Calculated properties

With DFT-r2SCAN, we obtain for Ta2Pt9Ag [P4/mmm] an E_above_hull of 0.0 meV/atom, an E_coh of 6.39 eV/atom, a density of states at the Fermi level of 0.41 per eV per atom, a bare linear specific-heat coefficient γ_b of 11.8 mJ/(mol K²), a density ρ of 19.68 g cm⁻³ and a DFT+SOC formation energy of -0.543 eV/atom.
Calculations on PaCl4 [I41/amd] with r2SCAN+rVV10 yield a vib. entropy (50 K) of 29.0 J/(mol K), a vib. entropy (100 K) of 73.5 J/(mol K), a vib. entropy (200 K) of 141.0 J/(mol K), a vib. entropy (298 K) of 186.5 J/(mol K), a vib. entropy (600 K) of 271.0 J/(mol K) and a vib. entropy (1000 K) of 334.0 J/(mol K).
With DFT-r2SCAN, we obtain for B2CSe [I-42d] a minimum optical phonon frequency ω_min at the Γ point (imaginary modes negative) of 248.5 cm-1, an orientation-averaged linear thermal expansion coefficient α_L(300 K) of 3.957 ppm/°C, a linear thermal expansivity normal to the c-axis at 300 K of 4.701 ppm/°C, a linear thermal expansion coefficient parallel to the c axis at 300 K of 2.468 ppm/°C, a mode-averaged Grüneisen parameter at T = 300 K of 0.985 and a heat capacity at constant pressure (300 K) of 56.80 J/(mol K).
Calculations on SrCuAs [P63/mmc] with DFT-r2SCAN yield a 300 K volume of 22.62 Å³/atom, a density ρ at T = 300 K of 5.53 g cm⁻³, a bulk modulus K_0 in the static approximation of 62 GPa, a bulk modulus (0 K) of 61 GPa, a bulk modulus (300 K) of 59 GPa and a C_p(300 K) of 73.5 J/(mol K).
With DFT-r2SCAN, we obtain for Ti5Rh3 [Im-3m] an E_above_hull of 62 meV/atom, an E_coh of 5.61 eV/atom, a density of states at the Fermi level of 1.18 per eV per atom, a bare linear specific-heat coefficient γ_b of 22.32 mJ/(mol K²) and a density ρ of 7.61 g cm⁻³.
With DFT-r2SCAN, we obtain for Sr4RhCu3 [Pmm2] an E_above_hull of 43 meV/atom, an E_coh of 3.14 eV/atom, a density of states at the Fermi level of 0.57 per eV per atom, a bare linear specific-heat coefficient γ_b of 10.72 mJ/(mol K²) and a density ρ of 4.85 g cm⁻³.
With DFT-r2SCAN, we obtain for RuO2F [Pnna] a vib. entropy (50 K) of 6.4 J/(mol K), a vib. entropy (100 K) of 20.0 J/(mol K), a vib. entropy (200 K) of 50.4 J/(mol K), a vib. entropy (298 K) of 77.2 J/(mol K), a vib. entropy (600 K) of 136.8 J/(mol K) and a vib. entropy (1000 K) of 185.2 J/(mol K).
Calculations on ThMoSi2 [Pnma] with r2SCAN, harmonic yield an upper-to-lower edge frequency ratio of the lowest phonon band gap (r2SCAN, 1 if no gap) of 1.21, a ZPVE (r²SCAN) of 41.4 meV/atom and a r²SCAN-calculated S_vib at 298 K of 114.8 J/(mol K).
Calculations on palladseite (Pd17Se15) with DFT-r2SCAN yield a vib. entropy (50 K) of 154 J/(mol K), a vib. entropy (100 K) of 438 J/(mol K), a vib. entropy (200 K) of 886 J/(mol K), a vib. entropy (298 K) of 1181 J/(mol K), a vib. entropy (600 K) of 1725 J/(mol K) and a vib. entropy (1000 K) of 2131 J/(mol K).
Calculations on ZrAgAl [Imma] with DFT-r2SCAN yield an E_above_hull of 30 meV/atom, an E_coh of 4.39 eV/atom, a density of states at the Fermi level of 0.52 per eV per atom, a bare linear specific-heat coefficient γ_b of 3.66 mJ/(mol K²) and a density ρ of 6.85 g cm⁻³.
Calculations on IrB2 (iridium diboride) [Pmmn] with DFT-PBEsol yield a minimum optical phonon frequency ω_min at the Γ point (imaginary modes negative) of 68.90 cm-1, an orientation-averaged linear thermal expansion coefficient α_L(300 K) of 4.973 ppm/°C, a mode-averaged Grüneisen parameter at T = 300 K of 1.394, a heat capacity at constant pressure (300 K) of 52.83 J/(mol K) and a S_298.15 of 57.48 J/(mol K).
Calculations on Mg2SeS [P-4m2] with r2SCAN, harmonic, at constant volume yield a C_V(298 K) from r2SCAN harmonic phonons of 89.6 J/(mol K).
Calculations on La8Ir5Ag [I-4] with r2SCAN, harmonic, at constant volume yield a C_V(298 K) from r2SCAN harmonic phonons of 344 J/(mol K).
With DFT-r2SCAN, we obtain for Fe2ZrGe [Fm-3m] an E_above_hull of 348 meV/atom, an E_coh of 4.84 eV/atom, a density of states at the Fermi level of 0.69 per eV per atom, a bare linear specific-heat coefficient γ_b of 6.48 mJ/(mol K²) and a density ρ of 8.08 g cm⁻³.
With DFT-r2SCAN, we obtain for CaLa2Pt [R3m] an E_above_hull of 86 meV/atom, an E_coh of 4.52 eV/atom, a density of states at the Fermi level of 0.69 per eV per atom, a bare linear specific-heat coefficient γ_b of 6.56 mJ/(mol K²), a density ρ of 5.61 g cm⁻³ and a DFT+SOC formation energy of -0.596 eV/atom.
With DFT-r2SCAN, we obtain for Y2Rh5InB2 [P4/mbm] an E_above_hull of 0.0 meV/atom, an E_coh of 5.87 eV/atom, a density of states at the Fermi level of 0.31 per eV per atom, a bare linear specific-heat coefficient γ_b of 7.3 mJ/(mol K²) and a density ρ of 9.30 g cm⁻³.
Calculations on Mg2NiAuN [P4/mmm] with DFT-r2SCAN yield an E_above_hull of 109 meV/atom, an E_coh of 3.75 eV/atom, a density of states at the Fermi level of 0.17 per eV per atom, a bare linear specific-heat coefficient γ_b of 1.95 mJ/(mol K²), a density ρ of 7.71 g cm⁻³ and a DFT+SOC formation energy of -0.496 eV/atom.
Calculations on 3R-calcium disilicide (CaSi2) [R-3m] with DFT-r2SCAN yield a 300 K volume of 22.65 Å³/atom, a density ρ at T = 300 K of 2.35 g cm⁻³, a bulk modulus K_0 in the static approximation of 66 GPa, a bulk modulus (0 K) of 65 GPa, a bulk modulus (300 K) of 64 GPa and a C_p(300 K) of 66.6 J/(mol K). Experimentally, CaSi2 (C12, R-3m) has a density of 2.5 g/cm³. Experimentally, CaSi2 (P-3m1) has a volume of 22.25 Å³/atom (diffraction).
Calculations on Ni2Se3 [R-3] (-1% biaxial strain parallel to (0001)) with PBEsol+DMFT yield a Sommerfeld parameter γ of 8.845 mJ/(mol K²).
Calculations on SrLa2Co [P-3m1] with DFT-r2SCAN yield an E_above_hull of 85 meV/atom, an E_coh of 3.56 eV/atom, a density of states at the Fermi level of 0.81 per eV per atom, a bare linear specific-heat coefficient γ_b of 7.60 mJ/(mol K²) and a density ρ of 4.81 g cm⁻³.
With r2SCAN+U+rVV10, we obtain for WCl3 (tungsten(III) chloride) [P1] a vib. entropy (50 K) of 16.8 J/(mol K), a vib. entropy (100 K) of 44.8 J/(mol K), a vib. entropy (200 K) of 93.6 J/(mol K), a vib. entropy (298 K) of 128.4 J/(mol K), a vib. entropy (600 K) of 194.8 J/(mol K) and a vib. entropy (1000 K) of 244.8 J/(mol K).
With DFT-r2SCAN, we obtain for Cd2SnSiP4 [I-4] a vib. entropy (50 K) of 32.0 J/(mol K), a vib. entropy (100 K) of 82.4 J/(mol K), a vib. entropy (200 K) of 170.4 J/(mol K), a vib. entropy (298 K) of 236.8 J/(mol K), a vib. entropy (600 K) of 366.4 J/(mol K) and a vib. entropy (1000 K) of 466.4 J/(mol K).
With DFT-r2SCAN, we obtain for TiRhBi [F-43m] a vib. entropy (50 K) of 11.7 J/(mol K), a vib. entropy (100 K) of 35.7 J/(mol K), a vib. entropy (200 K) of 76.2 J/(mol K), a vib. entropy (298 K) of 103.8 J/(mol K), a vib. entropy (600 K) of 154.5 J/(mol K) and a vib. entropy (1000 K) of 192.3 J/(mol K).
Calculations on Ca6MnP5 [P63/mcm] with r2SCAN+rVV10 yield an E_above_hull of 117 meV/atom, an E_coh of 4.04 eV/atom, a density of states at the Fermi level of 0.27 per eV per atom, a bare linear specific-heat coefficient γ_b of 7.8 mJ/(mol K²) and a density ρ of 2.31 g cm⁻³.
Calculations on Ag2HgSnSe2S2 [Fmm2] with r2SCAN+rVV10 yield a vib. entropy (50 K) of 89.6 J/(mol K), a vib. entropy (100 K) of 168.8 J/(mol K), a vib. entropy (200 K) of 280.8 J/(mol K), a vib. entropy (298 K) of 354.4 J/(mol K), a vib. entropy (600 K) of 490.4 J/(mol K) and a vib. entropy (1000 K) of 591.2 J/(mol K).
Calculations on Sc8P4Se3 [C2/m] with DFT-r2SCAN yield an E_above_hull of 62 meV/atom, an E_coh of 5.22 eV/atom, a density of states at the Fermi level of 0.46 per eV per atom, a bare linear specific-heat coefficient γ_b of 16.2 mJ/(mol K²) and a density ρ of 3.92 g cm⁻³.
With DFT-r2SCAN, we obtain for HfTiZn2 [Fm-3m] an E_above_hull of 31 meV/atom, an E_coh of 3.72 eV/atom, a density of states at the Fermi level of 0.22 per eV per atom, a bare linear specific-heat coefficient γ_b of 2.12 mJ/(mol K²), a density ρ of 9.01 g cm⁻³ and a DFT+SOC formation energy of -0.222 eV/atom.
Calculations on GaVO4 [C2/m] with DFT-r2SCAN yield a Cv (T = 50 K) of 12.0 J/(mol K), a Cv (T = 100 K) of 41.4 J/(mol K), a Cv (T = 200 K) of 85.2 J/(mol K), a Cv (T = 298 K) of 108.6 J/(mol K), a Cv (T = 600 K) of 135.6 J/(mol K) and a Cv (T = 1000 K) of 144.0 J/(mol K).
With DFT-r2SCAN, we obtain for Sr4Pd2In3 [C2/m] an E_above_hull of 79 meV/atom, an E_coh of 3.07 eV/atom, a density of states at the Fermi level of 0.45 per eV per atom, a bare linear specific-heat coefficient γ_b of 9.45 mJ/(mol K²) and a density ρ of 5.46 g cm⁻³.
With DFT-r2SCAN, we obtain for In5Sn3 [P4/mmm] an E_coh of 2.64 eV/atom, a density of states at the Fermi level of 0.46 per eV per atom, a bare linear specific-heat coefficient γ_b of 8.64 mJ/(mol K²), a density ρ of 7.21 g cm⁻³ and a DFT+SOC formation energy of 0.088 eV/atom.
With DFT-r2SCAN, we obtain for Y3ScO6 [Ia-3] a vib. entropy (50 K) of 7 J/(mol K), a vib. entropy (100 K) of 37 J/(mol K), a vib. entropy (200 K) of 117 J/(mol K), a vib. entropy (298 K) of 189 J/(mol K), a vib. entropy (600 K) of 342 J/(mol K) and a vib. entropy (1000 K) of 465 J/(mol K).
Calculations on L12 PtNi3 [Pm-3m] (-2% biaxial strain in the (110) plane) with PBEsol+DMFT yield a Sommerfeld parameter γ of 37.944 mJ/(mol K²).